formula, space group, theory, result, observed
BaSr₃Cu, "Pm3̄m, No. 221", DFT (r2SCAN), EFG V_zz (Ba) 0.00 ×10²¹ V/m²; EFG V_zz (Sr) -5.53 ×10²¹ V/m²; strontium electric field gradient (EFG) asymmetry parameter 0.00; magnitude of e²qQ/h at the Sr site 40.8 MHz; maximum strontium nuclear quadrupole resonance (NQR) frequency 6.80 MHz; EFG V_zz (Cu) 0.00 ×10²¹ V/m², -
Pb4SnTe5, Immm, DFT (PBEsol), "lowest zone-centre optic mode frequency (negative when imaginary) 27.84 1/cm; lattice thermal conductivity at 300 K, averaged over x, y and z 1.626 W/m·K; κ_l,avg (300 K, no isotope scattering) 1.632 W/m·K", "Pb0.8Sn0.2Te (alloy, Fm-3m): thermal conductivity 0.92 W/(m K) (295 K, less the electrons' part)"